First-principles data

With PBEsol, we obtain for B₆PBi₃Sb₂ (P3m1) (ε_[11̄00] = +0.8%, uniaxial) a computed E_gap of 0.00 eV. Calculations on Hf2TiNi4Ge4 (Immm) with HSE06 yield a computed E_gap of 0.00 eV. Calculations on As4TeS5 (Cm) with TPSSh yield a computed E_gap of 1.27 eV. With r2SCAN, we obtain for Al₂Ir₂CoCrV₂ (P4̄m2) a computed E_gap of 0.00 eV. With r2SCAN+U+rVV10, we obtain for Cs3TlMn2Br9 (P-3m1) a computed E_gap of 0.00 eV. With HSE06, we obtain for Co2Ge (P4/nmm) a computed E_gap of 0.00 eV. In experiments on Co2Ge (hexagonal, P63/mmc), the band gap is 0 eV (metallic, no gap). With DD-r2SCANH, we obtain for MgBa₂SeO₆ (Fm3̄m) a computed E_gap of 3.41 eV. Calculations on NpU₂Cs₃Se₉ (P3̄m1) with r2SCAN+rVV10 yield a computed E_gap of 0.00 eV. Calculations on InGaAl3P5 (R3m) (+3.6% biaxial strain in the (0001) plane) with PBEsol0 yield a computed E_gap of 2.40 eV. With HSEsol, we obtain for PbAg₇P₃S₁₂ (P2₁/c) (remark: it relaxed far from the starting structure) a computed E_gap of 2.74 eV. In experiments on PbAg7P3S12 (monoclinic), the band gap is 2.09 eV. Calculations on BeGeN₂ (Pna2₁) with DD-r2SCANH with spin-orbit coupling yield a computed E_gap of 5.73 eV. Experiment gives BeGeN2 (Pmc21) a band gap of 4.9 eV (powder, diffuse reflectance). With r2SCAN, we obtain for In₂Pd₂Au (I4mm) a computed E_gap of 0.00 eV. Calculations on HgSiF6 (R-3) (on the lattice of HgGeF6) with r2SCAN yield a computed E_gap of 3.72 eV. Calculations on Zn₂HgCdS₄ (Cm) with GLLB-SC yield a computed E_gap of 1.99 eV. With HSE06, we obtain for Nb₃₁Mg₁₆SbO₉₆ (P1) a computed E_gap of 4.69 eV. With HSE06, we obtain for Bi₃TeO₉B (P6₃) a computed E_gap of 4.03 eV.